DFT results

Ni3ISn2N in R3m, -0.5% uniaxial strain along [1-100] by vdW-DF-cx -> density of states within about 0.2 eV of the Fermi energy 0.467 states/eV per atom
yttrium arsenide (YAs) in Fm-3m, No. 225, in the unit cell of YSb by PBE -> density of states within about 0.2 eV of the Fermi energy 0.085 states/eV per atom
WNb2CN2 in P-6m2, No. 187 by PBE -> density of states within about 0.2 eV of the Fermi energy 0.274 states/eV per atom
Si3C in P-4m2, No. 115, biaxial ε_∥ = +2.4%, (001) plane by r²SCAN+D3(BJ) -> density of states within about 0.2 eV of the Fermi energy 0.054 states/eV per atom
TiP-type ZrAs in P63/mmc, at 4 GPa by r²SCAN+SOC -> density of states within about 0.2 eV of the Fermi energy 0.303 states/eV per atom
gamma-magnesium silver antimonide by PBEsol -> density of states within about 0.2 eV of the Fermi energy 0.163 states/eV per atom, average electron speed at the Fermi level 7.229 10⁵ m/s, G_VRH 22.57 GPa, Hill Young's modulus E_H 60.91 GPa, C11 82.96 GPa, C12 59.64 GPa; vs observed: MgAgSb (I-4c2): Young's modulus = 55 GPa (polycrystal, nanostructure, indentation)
antiperovskite Ni3CdC in Pm-3m, on the lattice of Ni3CdN by PBE -> density of states within about 0.2 eV of the Fermi energy 0.810 states/eV per atom, maximum local spin moment 0.000 μ_B
In2NAs in P-4m2, No. 115 by PBEsol -> density of states within about 0.2 eV of the Fermi energy 0.152 states/eV per atom, G_VRH 26.10 GPa, Hill Young's modulus E_H 70.87 GPa, C11 117.9 GPa, C12 63.72 GPa, C13 70.14 GPa
IrCuIn2 in P4/mmm by WC -> density of states within about 0.2 eV of the Fermi energy 0.535 states/eV per atom, average electron speed at the Fermi level 4.371 10⁵ m/s
Pt2Al3 in P-3m1, No. 164, biaxial ε_∥ = -1.5%, (0001) plane by PW91 -> density of states within about 0.2 eV of the Fermi energy 0.176 states/eV per atom, strain energy per atom 6.187 meV atom⁻¹, mean biaxial stress (tension positive) -3.930 GPa
PtCuAl in Imm2, No. 44 by PBEsol -> density of states within about 0.2 eV of the Fermi energy 0.288 states/eV per atom, average electron speed at the Fermi level 9.231 10⁵ m/s, G_VRH 65.79 GPa, Hill Young's modulus E_H 176.7 GPa, Poisson's ratio (Voigt–Reuss–Hill average) 0.343, polycrystalline longitudinal elastic wave velocity v_l 4.829 km/s
AlB2-type titanium diboride, +2.4% strain along [1-100], no Poisson relaxation by revPBE -> density of states within about 0.2 eV of the Fermi energy 0.125 states/eV per atom